Formula, Space group, Case, Method, Remark, Theoretical band gap [eV], experimental value
thallium nickel scandium fluoride TlNiScF6, P312, -, PBEsol+DMFT, -, 4.43, -
intermetallic Hf4TiZn3, P4/mmm, -, r2SCAN, -, 0.00, -
ordered Ag2ZnSn0.5Si0.5O4, P1, "-2.4% biaxial strain in (100), no Poisson relaxation", HSE06, -, 1.67, -
Sr5Sb2O2, Ima2, -, HSE06, -, 1.98, -
C-type thulium oxide, -, -, HSE06, 4f levels left out, 5.63, band gap 5.4 eV (optical edge)
Pb3Sb2Te2S4, R-3m, -, r²SCAN+rVV10, -, 0.41, -
intermetallic Y12AlSn3, P4/mmm, under +1.12% shear between [110] and [001], TM, -, 0.00, -
BaB2S4, Cc, -, GW (G0W0@r²SCAN), -, 4.39, -
CaYInBr6, P-31c, -, HSE06, -, 3.75, -
intermetallic PdCu4Au5, P4/mmm, -, r2SCAN, -, 0.00, -
ZnHg2SSe2, Cmc21, -, GW (G0W0@r²SCAN), -, 0.53, -
intermetallic SrPtAuIn, R3m, -, r2SCAN, -, 0.00, -
lithium barium arsenide Li4BaAs2, R-3m, -, PBEsol, -, 0.59, -
Na2MgInF7, Pnma, -, HSE06, -, 7.42, -
RbVTe3, C2221, on the lattice of CsVTe3, HSE06, -, 0.00, -
ordered Cd0.2Zn0.8Te0.8Se0.2, Imm2, -, HSE06, -, 2.03, -